Simulation summary

crystal, space group, case, functional, remark, result, measured
monoclinic Pd2Zn5, C2/c, -, DFT-r2SCAN, -, nearest-neighbour bond length d(Pd–Zn) 2.60 angstrom, -
orthorhombic Rh5ZnB2, Immm, -, DFT-r2SCAN, -, electronic density of states at the Fermi level N(E_F) 0.68 per eV per atom, -
orthorhombic Ca2Pd3Sn5, Cmc21, -, DFT-r2SCAN, -, worst-axis ρ_0λ 58.6 ×10⁻¹⁶ Ω m², -
monoclinic ZnSe3O9, Cc, -, r2SCAN shifted to the HSE06 gap, -, refractive index n (λ → ∞) 1.80; ε_inf 3.23; index of refraction n for 589 nm light 1.84; optical birefringence (λ → ∞) 0.108; birefringence (λ = 589 nm) 0.119; Abbe coefficient 30, -
trigonal Cs3RbMn2Br9, P-3m1, -, r2SCAN+U+rVV10, -, calculated E_gap 0.00 eV, -
cubic LaNiBi, F-43m, "(110) slab, film thickness 4.7 Å", PBEsol+DMFT, -, largest persistent d-electron local moment in the paramagnet 0.005 μB; instantaneous d-shell moment (maximum over sites) 0.959 μB, -
orthorhombic PdGeS, Pca21, -, HSE06 + spin-orbit coupling, -, intrinsic c-axis thermopower at 300 K -553 μV K⁻¹; intrinsic c-axis thermopower at 600 K -315 μV K⁻¹; intrinsic c-axis thermopower at 900 K -229 μV K⁻¹, -
melt-quenched amorphous Si0.85Mg0.15O0.278N1.048, -, -, DFT-r2SCAN, a learned potential made the glass, static dielectric constant 8.253, -
cubic Ti2MnFe, Fm-3m, "(110) slab, outermost layer Ti2MnFe, subsurface Ti2MnFe", DFT-r2SCAN, -, displacement of surface titanium atoms away from the middle of the slab 0.05 angstrom; displacement of surface manganese atoms away from the middle of the slab -0.04 angstrom; displacement of surface iron atoms away from the middle of the slab -0.23 angstrom, -
trigonal InGaO2, P3m1, -, r2SCAN+D3(BJ), -, E_form -1.38 eV atom⁻¹, -
CuSe2 (010) on top of SnSe (100) [Pnma], -, -, r2SCAN+rVV10, this method failed a lab check: work of separation, work of separation (WoS) 0.374 J m-2, -
orthorhombic Pd6Ag5Te, Immm, -, DFT-r2SCAN, -, Im ε_inter at ħω = 0.5 eV 81; Im ε_inter at ħω = 0.75 eV 58; Im ε_inter at ħω = 1 eV 39; Im ε_inter at ħω = 1.25 eV 27; Im ε_inter at ħω = 1.5 eV 23; Im ε_inter at ħω = 2 eV 15, -
trigonal Pt2Cu4Al9, P-3m1, -, DFT-PBEsol, -, E_form -0.46 eV atom⁻¹, -
tetragonal Y3Ta2N6, I4/mmm, -, DFT-r2SCAN, -, mean Y Bader volume 13.6 Å3; mean Ta Bader volume 11.0 Å3; mean N Bader volume 14.7 Å3, -
cubic Ti6ZnSn, Pm-3, -, DFT-r2SCAN, -, E_form -0.20 eV atom⁻¹, -
HfTi2C4, Immm, on the lattice of HfTi2B4, SCAN+rVV10, -, "near-Fermi-level density of states (DOS, window half-width ≈ 0.2 eV) 0.402 states/eV per atom", -
T′-Nd2CuO4, I4/mmm, -, PBE+D3, without LO-TO splitting, highest Γ-point phonon frequency 505 cm^-1, "highest zone-centre phonon = 511 cm⁻¹ (tetragonal T' structure, single crystal, infrared reflectivity)"
triclinic BaIn, P-1, -, DFT-HSE06, -, calculated E_gap 0.00 eV, -
rhombohedral Cu8AuSe6, R-3, -, DFT-r2SCAN, -, plasma energy 2.37 eV; rms band velocity at the Fermi level 2.95 ×10⁵ m/s; figure of merit ρ_0λ 28.4 ×10⁻¹⁶ Ω m²; minimum unscreened plasma frequency 1.56 eV; highest plasma frequency ω_p in any direction 2.68 eV; ρ × λ (best axis) 22.7 ×10⁻¹⁶ Ω m², -
rhombohedral MgCdSe2, R3m, -, r2SCAN+rVV10 with HSE06 band edges, -, p-type doping limit above the VBM 0.03 eV; E_C − E_F at the n-type dopability limit -0.52 eV, -
triclinic C12H24CuN10O8, P-1, -, r2SCAN+rVV10, -, local magnetic moment on Cu 0.70 μB, -
monoclinic BaCaZn, C2/m, "(110) slab, film thickness 8.5 Å", DFT-HSE06, -, "near-Fermi-level density of states (DOS, window half-width ≈ 0.2 eV) 0.707 states/eV per atom", -
orthorhombic AlCl3, Cmcm, (001) slab, DFT-r2SCAN, -, surface energy per unit area 0.05 J m-2, -
Cs3CaCd2Br9, P-3m1, -, r2SCAN+rVV10, -, Ca-site V_zz -0.034 ×10²¹ V/m²; (V_xx − V_yy)/V_zz at the Ca site 0.00; magnitude of the Ca quadrupole coupling constant 0.033 MHz; highest Ca NQR frequency 0.007 MHz; Cd-site V_zz 0.056 ×10²¹ V/m²; (V_xx − V_yy)/V_zz at the Cd site 0.00, -